When Sr<sub>3</sub>Bi<sub>2</sub> (tristrontium dibismuthide) in R-3c, #167 is calculated with DFT-PBEsol, the cell volume per atom is 45 A^3/atom. We ran DFT (r2SCAN) on a Pt<sub>5</sub>Pa(100) slab in F-43m, #216 (terminated by half a plane of Pt over 2 Pt) and found that its work function Φ is 5.2 eV. When Al<sub>4</sub>MnZnSe<sub>8</sub> in P-4, #81 (for T = 600 K) is calculated with r2SCAN+rVV10, the third-order anharmonic force in classically sampled thermal configurations as a percent of the harmonic force is 25, the percent 4-phonon contribution to τ⁻¹ of heat-carrying phonons is 14 and the percentage of κ<sub>lat</sub> carried by phonon coherences is 5. When GaAl2P3 in C2221 is calculated with DFT-PBEsol, the formation enthalpy is -0.5 eV per atom. When ZnKCsCl<sub>4</sub> in P2<sub>1</sub>/m, #11 is calculated with r2SCAN+rVV10, the m*<sub>h</sub>,b is 0.56 m0, the m* of holes at 11° from the a-axis is 6.2 m0 and the valence-band hole effective mass at an angle of 11° to the reciprocal axis c* is 11 m0. We ran DFT (r2SCAN) on BeNaKF<sub>4</sub> in P2<sub>1</sub>/m, #11 and found that its average K Bader charge is 0.91 e, its average Na Bader charge is 0.91 e, its average Be Bader charge is 1.77 e and its average F Bader charge is -0.90 e. We ran DFT (r2SCAN) on Al<sub>3</sub>CuHf<sub>2</sub> in P6<sub>3</sub>/mmc, #194 and found that its interband part of Im ε(ω) at a photon energy of 0.5 eV is 53, its interband part of Im ε(ω) at a photon energy of 0.75 eV is 46, its interband part of Im ε(ω) at a photon energy of 1 eV is 34, its interband part of Im ε(ω) at a photon energy of 1.25 eV is 25, its interband part of Im ε(ω) at a photon energy of 1.5 eV is 23 and its interband part of Im ε(ω) at a photon energy of 2 eV is 23. We ran r2SCAN+rVV10 on Bi<sub>2</sub>Pt<sub>2</sub>Ca in P2<sub>1</sub>/m, #11 and found that its PDOS(E<sub>F</sub>) of calcium 3d orbitals per eV per atom of Ca is 0.21, its PDOS(E<sub>F</sub>) of platinum 5d orbitals per eV per atom of Pt is 0.30, its PDOS(E<sub>F</sub>) of bismuth 6s orbitals per eV per atom of Bi is 0.042 and its PDOS(E<sub>F</sub>) of bismuth 6p orbitals per eV per atom of Bi is 0.51. When SrZnOS (strontium zinc oxysulfide) in Pbca, #61 is calculated with DFT (r2SCAN), the m*<sub>h</sub>,b is 0.47 m0, the hole mass parallel to the c-axis is 1.4 m0 and the m<sub>h</sub>* along a is 3.2 m0. When Ca4Cu4As2BiSb in Imm2 is calculated with PET-OMat-S (machine-learned potential), the cell volume per atom is 22 A^3/atom. When BeZr<sub>3</sub>O in Cmcm, #63 is calculated with phonons alone in r2SCAN, at 300 K, the conduction-electron mean free path at room temperature calculated with r2SCAN plus any correction for spin-orbit interaction is 2.4 nm and the phonon contribution to the electrical resistivity at room temperature is 61.15 μΩ-cm. When Mg3Zn2O5 in C2/m (+0.75% biaxial strain in the (010) plane) is calculated with DFT-PBEsol, the ΔE vs. the undeformed cell is 1.159 meV atom⁻¹ and the mean biaxial stress (tension positive) is 2.583 GPa. We ran DFT (r2SCAN) on Al<sub>7</sub>Cu<sub>5</sub>Y in Imm2, #44 and found that its Y 4d PDOS per atom integrated over occupied states is 2.6, its occupied Y 4d band centre relative to E<sub>F</sub> is -2.60 eV, its Cu 3d PDOS per atom integrated over occupied states is 9.7, its occupied Cu 3d band centre relative to E<sub>F</sub> is -4.00 eV, its Al 3p PDOS per atom integrated over occupied states is 2.4 and its occupied Al 3p band centre relative to E<sub>F</sub> is -4.11 eV. We ran r2SCAN+rVV10 on ZrUBa<sub>3</sub>S<sub>6</sub> in R-3c, #167 and found that its main component V<sub>zz</sub> of the EFG tensor at Ba is 4.88 ×10²¹ V/m², its η of the EFG at Ba is 0.58, its magnitude of the Ba quadrupole coupling constant is 27.9 MHz, its highest pure quadrupole resonance frequency of barium is 14.7 MHz, its main component V<sub>zz</sub> of the EFG tensor at Zr is -9.08 ×10²¹ V/m² and its η of the EFG at Zr is 0.00. We ran DFT (r2SCAN) on BaPbF<sub>6</sub> (barium hexafluoroplumbate) in R-3, #148 and found that its static k value is 10. We ran HISS on ZnCuS<sub>2</sub>O<sub>8</sub> in C2/m, #12 (+0.75% (001) biaxial strain) and found that its total magnetic moment per atom is 0.1 μB/atom. When OsNiY in Imma, #74 is calculated with r2SCAN+rVV10, the W<sub>ad</sub> on Cu(111) (r²SCAN+rVV10) is 2.97 J/m2 and the wetting ratio W<sub>ad</sub>/2γ with Cu(111) (r²SCAN+rVV10) is 0.798. When Al<sub>3</sub>Cu<sub>2</sub>CoHfScLi in Pm, #6 is calculated with DFT (LDA), the density of states N(E) averaged over approximately E<sub>F</sub> ± 0.2 eV is 0.629 states/eV per atom. We ran DFT (r2SCAN) on IrGe in Pnma, #62 and found that its cell volume per atom is 16 A^3/atom. As measured, it has a volume of 15.37 Å³/atom (diffraction). When CsCuFe2Se3S in Pc is calculated with DFT (r2SCAN), the bulk modulus K is 21 GPa. When GaMoRh<sub>2</sub> in P4/mmm, #123 is calculated with DFT (r2SCAN), the real dielectric function ε<sub>1</sub>(633 nm) is 3.8 and the imaginary part of the relative permittivity at 633 nm is 34. We ran r2SCAN+rVV10 on the Bi<sub>2</sub>Te<sub>2</sub>Se(0001)/Cu<sub>2</sub>HgSiS<sub>4</sub>(010) interface and found that its W<sub>sep</sub> is 0.271 J/m2, its shortest interatomic distance across the interface is 3.50 angstrom and its interface dipole potential is -0.0471 eV. We ran r2SCAN+rVV10 with HSE06 band edges on I-42d CuInTe2(001) on P4/nmm AgLaOS(001) and found that its VBO (CuInTe<sub>2</sub> relative to AgLaOS) is 0.73 eV and its CBO (CuInTe<sub>2</sub> relative to AgLaOS) is -0.83 eV. We ran DFT (r2SCAN) on AlNi<sub>5</sub>Y<sub>12</sub> in Immm, #71 and found that its electronic DOS at the Fermi energy is 0.93 per eV per atom. When BeCN2 in I-4m2 is calculated with HSE06+BSE, the lowest direct exciton binding energy is 1.406 eV and the 589 nm refractive index with excitonic contributions included is 1.960. We ran DFT (r2SCAN) on Pr<sub>4</sub>O<sub>4</sub>Se<sub>3</sub> in Amm2, #38 (for T = 600 K) and found that its median group speed of heat-carrying modes in the direction of best heat conduction is 1.6 km s⁻¹ and its median relaxation time τ of the heat carriers in the direction of maximum thermal conductivity is 3.8 ps. When BiLi<sub>5</sub>O<sub>5</sub> in C2/m, #12 is calculated with DFT (r2SCAN), the optical dielectric constant is 3.56, the lattice contribution to the permittivity ε<sub>latt</sub> is 13.9, the index of refraction is 1.89, the optical birefringence is 0.091, the sub-bandgap reflectance is 0.094 and the electronic polarizability is 12.7 Å³ per formula unit. When MoO<sub>2</sub>Br<sub>2</sub> (molybdenum dibromide dioxide) in Pmm2, #25 is calculated with r2SCAN+rVV10 shifted to the HSE06 gap, the computed absorption edge offset above E<sub>g</sub> is 0.07 eV, the lowest photon energy with direct absorption coefficient α<sub>dir</sub> ≥ 10 μm⁻¹ is 1.58 eV and the ideal PCE at 0.5 μm absorber thickness (direct transitions only) is 29.7 %. We ran DFT (r2SCAN) on InAuCa<sub>4</sub> in C2/c, #15 and found that its cell volume per atom is 33 A^3/atom. When NiZn5 in P-62m is calculated with r2SCAN+rVV10, the cell volume per atom is 13 A^3/atom. We ran r2SCAN+U on Cr<sub>2</sub>ScCaO<sub>8</sub> in I-4m2, #119 and found that its cell volume per atom is 12 A^3/atom. We ran DFT (r2SCAN) on ReTm<sub>2</sub>B<sub>6</sub> in Pbam, #55 and found that its PDOS(E<sub>F</sub>) of thulium 5d orbitals per eV per atom of Tm is 0.15, its PDOS(E<sub>F</sub>) of rhenium 5d orbitals per eV per atom of Re is 0.82 and its PDOS(E<sub>F</sub>) of boron 2p orbitals per eV per atom of B is 0.083.